We ran MS2 on CdPbS2 (P-4m2) and found that its calculated Eg^dir is 1.526 eV.

We ran r2SCANh on monoclinic Ba2BiTaO6 and found that its E_form is -2.76 eV per atom.

When LiBC (lithium borocarbide) (P-6m2) is calculated with DFT (r2SCAN), the ρ_calc is 2.15 g/cm³, the cohesive energy is 5.56 eV per atom and the density of states at the Fermi level is 0.038 per eV per atom.

We ran r2SCAN+rVV10 on KPtSi (Pnma) and found that its net magnetization is 0.00 Bohr magnetons per atom.

We ran r2SCAN+rVV10 on Cs2Hg3PbBi4 (P4mm) and found that its volume per atom is 37.1 A^3/atom.

When Ag3O (P-31m) is calculated with PBEsol with the coupling to phonons, the linear specific heat coefficient is 2.02 mJ/(mol K²).

We ran DFT (r2SCAN) on B2 MgY (Pm-3m) (remark: without LO-TO splitting) and found that its highest Γ-point phonon frequency is 229 1/cm.

When TaHgPbSb (P4/nmm) is calculated with DFT (r2SCAN), the ρ_calc is 10.75 g/cm³, the energy relative to the most stable decomposition products is 84 meV/atom, the cohesive energy is 3.46 eV per atom and the density of states at the Fermi level is 0.57 per eV per atom.

When ZrPtGe (F-43m) is calculated with GW (G₀W₀@PBE), the calculated electronic band gap is 1.51 eV.

When NaLiSiN2 (Ima2) is calculated with hybrid DFT (HSE06), the net magnetization is 0.00 Bohr magnetons per atom.

We ran r2SCAN+rVV10 on antifluorite potassium oxide and found that its net magnetization is 0.00 Bohr magnetons per atom.

When double perovskite LiBa2IO6 is calculated with DFT (r2SCAN), the calculated minimum direct band gap is 3.15 eV.

When Li2MgSiS4 (Pmn21) is calculated with DFT (LDA), the reflectivity at 58.4 nm (TDDFT) is 5.3 %, the reflectivity at 30.4 nm (TDDFT) is 0.13 %, the 1/α at 58.4 nm (TDDFT) is 25.4 nm and the 1/α at 30.4 nm (TDDFT) is 432.2 nm.

When B2 ZrRu (under biaxial strain of -3% in the (001) plane) is calculated with DFT-PBE, the calculated electronic band gap is 0.00 eV.

We ran DFT (r2SCAN) on Ba3HfRe2O9 (P-3m1) and found that its ρ_calc is 8.99 g/cm³ and its cohesive energy is 6.31 eV per atom.

We ran DFT (r2SCAN) on Ba2Mg4Cd13 (R3m) and found that its volume per atom is 24.2 A^3/atom.

We ran r2SCAN+rVV10 on H30Si14C6O25 (P1) and found that its min ω_opt(Γ) is 12 1/cm and its maximum zone-center phonon frequency with LO-TO splitting is 3150 1/cm.

We ran hybrid DFT (HSE06) on Cs2KBiF6 (I4/m) and found that its calculated electronic band gap is 6.36 eV.

In the lab, LiMnO2 (Pmmn) shows a formation enthalpy of -839.4 kJ/mol (powder, 300 K). We ran r2SCAN+U+rVV10 on LiMnO2 (Pmmn) and found that its E_form is -2.17 eV per atom.

We ran DFT-PBEsol on LaPd2Pb (P4/mmm) and found that its polycrystalline transverse sound velocity is 1.364 km s⁻¹ and its θD from the mean sound velocity is 165.4 K.

When CaZn2P2 (P-3m1) is measured, the thermal conductivity is 3.3 W/(m K) (295 K, experimental lattice thermal conductivity). When CaZn2P2 (P-3m1) is calculated with DFT-PBEsol, the minimum optical phonon frequency ω_min at the Γ point (imaginary modes negative) is 89.32 1/cm, the κl,avg (300 K) is 6.787 W/m·K, the phonon thermal conductivity perpendicular to the c-axis at 300 K is 7.709 W/m·K, the c-axis phonon thermal conductivity κph at T = 300 K is 4.941 W/m·K and the average lattice thermal conductivity of the isotopically pure crystal at 300 K is 7.008 W/m·K.

We ran DFT-PBE on Ga2Zr4TiN3 (R3m) and found that its net magnetization is 0.00 Bohr magnetons per atom.

As measured, ScAg (Pm-3m) has a formation enthalpy of -52.5 kJ/mol. When B2 ScAg is calculated with DFT (r2SCAN), the E_form is -0.27 eV per atom.

When KZrS2 (P63/mmc) is calculated with DFT (r2SCAN), the r.m.s. velocity on the Fermi surface is 5.22 10⁵ m/s and the middle plasma frequency divided by the lowest is 4.2.

When Na2CdZnF6 (R3) is calculated with DFT (LDA), the calculated electronic band gap is 3.42 eV.

When RbLaO2 (R-3m) (external pressure of 5 GPa) is calculated with DFT-PBEsol, the volumetric change is -6.003 %.

We ran WC on a boron dopant on a carbon site in Nb2CAs MAX phase (x_B = 25%) and found that its density of states within about 0.4 eV of the Fermi energy is 0.320 states/eV per atom.

When RbAlC (C2/m) is calculated with r2SCAN+rVV10, the calculated electronic band gap is 0.86 eV.

We ran DFT (r2SCAN) on Na2Pt9Tl8 (P6/mmm) and found that its volume per atom is 20.8 A^3/atom.

When Ga2AlAs2Sb (I-4m2) is calculated with DFT-PBE, the me* is 0.04 m_e.

When Mg3NiO4 (I4/mmm) is calculated with r2SCAN+U, the ρ_calc is 4.39 g/cm³ and the energy relative to the most stable decomposition products is -4 meV/atom.

In experiments on MnF2 (rutile, P42/mnm), the ordered moment is 5 μB (for Mn). When MnF2 (Pa-3) is calculated with r2SCAN+U, the maximum magnetic moment on an individual atom is 4.30 Bohr magnetons, the magnetization is 0.00 T and the energy of the lowest non-ferromagnetic order relative to the ferromagnetic state is -14 meV per magnetic atom.